Computed values

SiO$_2$ (Cmc2$_1$, no. 36) by DFT-r2SCAN → high-frequency dielectric constant ε$_∞$ (r2SCAN) 1.98 [experimental value: SiO2 (amorphous): electronic permittivity 2.25]
SrNbO$_2$N (Ima2, no. 46) by G0W0@r²SCAN → calculated E$_g$^QP (G₀W₀) 2.78 eV [experimental value: SrNbO2N (alloy, I4/mcm): band gap 1.9 eV (optical absorption edge)]
Sc$_2$Al (P6$_3$/mmc, no. 194) by DFT-PBEsol → a-axis lattice constant 4.850 Å, cell parameter along the c axis 6.088 Å, crystal density 3.130 g/cm^3, mean distance to the closest neighbouring atom 2.881 Å [experimental value: a = 4.888, c = 6.166 Å (Ni2In type, powder, X-ray diffraction)]
KPb$_2$Cl$_5$ (Cmmm, no. 65) by r²SCAN+rVV10 → cell volume per atom 32.3 A^3/atom [experimental value: KPb2Cl5 (P21/c): volume 27.44 Å³/atom (diffraction)]
monoclinic InNbO$_4$ by r²SCAN+rVV10 → formation energy from the elements -2.56 eV atom⁻¹
Sr$_3$Pb$_4$Te$_7$ (R3, no. 146) by DFT-HSE06 → calculated smallest valence-to-conduction band separation at the same k-point 2.21 eV
Cu$_2$O (Pn$\bar{3}$m, no. 224) by GW (G0W0@PBEsol) → calculated direct band gap 1.334 eV [experimental value: band gap 2.2 eV (direct)]
cubic SrF$_2$, -3.6% biaxial strain in the (001) plane by PET-OMat-S (machine-learned potential) → E$_{strained}$ − E$_{unstrained}$ 18.12 meV/atom, mean in-plane normal stress in the tension-positive convention -4.978 GPa
TaNiOs2 (Cmcm) by DFT-r2SCAN → formation energy from the elements -0.25 eV atom⁻¹
rock-salt BaTe, -0.75% uniaxial strain along [110] by rSCAN → hole eff. mass (directional harmonic avg.) 0.407 mₑ, E$_{strained}$ − E$_{unstrained}$ 0.307 meV/atom, applied uniaxial stress (σ > 0 for tension) -0.281 GPa
zinc-blende CdS (F-43m) by DFT-PBE → cell volume per atom 26.1 A^3/atom [experimental value: volume 24.81 Å³/atom (diffraction)]
CsNaH$_2$ (P4/nmm, no. 129) by DFT-r2SCAN → crystal density 2.91 g/cm^3, energy relative to competing phases 2 meV/atom, cohesive energy 1.88 eV atom⁻¹
ScCrFeSi2 (Pbcm) by DFT-r2SCAN → maximum on-site magnetic moment 2.34 Bohr magnetons, J$_s$ 0.00 T, E(lowest non-FM order) − E(FM) -328 meV per magnetic atom
CePtIn (Pnma) by DFT-PBE → cell volume per atom 23.2 A^3/atom
Al(SO$_4$)F (C2/c, no. 15) by DFT-HSE06 → calculated energy gap 8.40 eV
CaRu$_2$As$_2$ (I4/mmm, no. 139) by DFT-PBEsol → cell volume per atom 17.7 A^3/atom